Compound, Space group, lab value, Theory, Mean atomic volume [Å^3/atom]
ordered Cd0.25Zn0.75Se, P3m1, -, PBEsol, 24
NbWMo, I4mm, -, r²SCAN, 16
ZrNbAl, I4/mmm, -, r²SCAN, 19
Co2VSi2, I4/mmm, -, PBEsol, 12
Ti2CoNiRh2Al2, P-4m2, -, r²SCAN, 13
Ba3Y2Cu2PtO10, C2/m, volume = 14.38 Å³/atom (diffraction), r2SCAN+U, 14
BaPtRhO6, P312, -, r²SCAN, 15
Ti2V2Au6N3, R-3m, -, r²SCAN, 14